AlGaN$_{2}$ (P3m1), under biaxial strain of +2.4% in the (0001) plane by optB88-vdW -> volume 11.7 Å³ per atom
antifluorite sodium sulphide (Fm$\bar{3}$m), at 3 GPa by PBEsol -> volume 21.1 Å³ per atom; vs experimental value: Na2S (Fm-3m) at ambient pressure: volume = 23.39 Å³/atom (diffraction)
ZrGeTe4 (Cmc21) by PBE+D3(BJ) -> volume 28.1 Å³ per atom; vs experimental value: volume = 29.04 Å³/atom (150 K, diffraction)
Ga$_{2}$Mn$_{6}$MgGe$_{4}$ (P6/mmm) by r2SCAN -> volume 15.1 Å³ per atom
Hg$_{2}$Y (P6/mmm) by r2SCAN -> volume 23.8 Å³ per atom; vs experimental value: volume = 23.23 Å³/atom (diffraction)
B2 TiRu (Pm-3m) by PBE+SOC -> volume 14.6 Å³ per atom; vs experimental value: volume = 14.47 Å³/atom (diffraction)
Ti$_{2}$CGa MAX phase by PBEsol -> volume 13.3 Å³ per atom
half-Heusler CdLiSb by r2SCAN+rVV10 -> volume 24.5 Å³ per atom
LaI (lanthanum monoiodide) (P6$_{3}$/mmc) by r2SCAN -> volume 33.5 Å³ per atom; vs experimental value: volume = 32.46 Å³/atom (diffraction)
NbAu$_{3}$Te$_{4}$ (P$\bar{4}$2m) by r2SCAN+rVV10 -> volume 27.9 Å³ per atom
alpha-titanium nitride bromide by HSE06+D3 -> volume 17.5 Å³ per atom; vs experimental value: volume = 18.26 Å³/atom (diffraction)
CuGeSb$_{2}$Se$_{5}$ (P3m1) by rev-vdW-DF2 -> volume 23.4 Å³ per atom
Zr$_{3}$P$_{2}$Te (P6$_{3}$/mmc) by PBEsol -> volume 19.7 Å³ per atom
Pb3TeO4I2 (Amm2) by r2SCAN -> volume 22.8 Å³ per atom
Co$_{2}$WP$_{3}$ (P$\bar{6}$m2) by r2SCAN -> volume 12.6 Å³ per atom
bcc potassium, +2% [110] uniaxial strain by r2SCAN -> volume 76.6 Å³ per atom; vs experimental value: unstrained K (Im-3m): volume = 72.23 Å³/atom (78 K, diffraction)
zinc-blende gallium arsenide, at 4 GPa by PBE -> volume 22.4 Å³ per atom; vs experimental value: GaAs (F-43m) at ambient pressure: volume = 22.59 Å³/atom (diffraction)
CdLi$_{3}$Na$_{3}$Br$_{8}$ (C2/m), under biaxial strain of +1.5% in the (100) plane by PET-MAD-S 1.6 (machine-learned potential) -> volume 25.6 Å³ per atom
Be$_{2}$SrAs$_{2}$ (P$\bar{3}$m1) by r2SCAN -> volume 19.1 Å³ per atom
ZnMgO$_{2}$ (P$\bar{6}$m2), under biaxial strain of +1% in the (0001) plane by rigid-ion Morse (force field) -> volume 11.2 Å³ per atom
AgCuHgCl4 (I-4) by HSE06 -> volume 28.1 Å³ per atom
BaSH$_{2}$Se (P$\bar{1}$) by r2SCAN+rVV10 -> volume 23.9 Å³ per atom
LiAlMo$_{2}$O$_{8}$ (lithium aluminum molybdate) (R$\bar{3}$) by r2SCAN+U -> volume 21.3 Å³ per atom; vs experimental value: LiAlMo2O8 (P-1): volume = 12.83 Å³/atom (diffraction)
rhombohedral CdSO4 (R-3) by r2SCAN+rVV10 -> volume 12.4 Å³ per atom; vs experimental value: CdSO4 (Pmn21): volume = 12.12 Å³/atom (diffraction)
Fe$_{2}$MgF$_{6}$ (C2/m) by r2SCAN+U -> volume 11.8 Å³ per atom
WTiN (P3m1) by SevenNet-0 (machine-learned potential) -> volume 11.9 Å³ per atom
Pb$_{2}$TeSe (P4/mmm) by PBE -> volume 32.8 Å³ per atom
Al$_{3}$Ru$_{4}$W (Im$\bar{3}$m) by r2SCAN -> volume 13.7 Å³ per atom
Na7Lu8AuS16 (C2/m), no spin by HSE06 -> volume 21.9 Å³ per atom
TlCs$_{2}$H$_{2}$ (P4/nmm) by r2SCAN -> volume 32.1 Å³ per atom
Rb$_{3}$(OH)$_{3}$·2H$_{2}$O (Imm2) by r2SCAN+rVV10 -> volume 13.5 Å³ per atom
defect chalcopyrite Al$_{2}$HgS$_{4}$ by LDA -> volume 21.3 Å³ per atom; vs experimental value: volume = 22.07 Å³/atom (diffraction)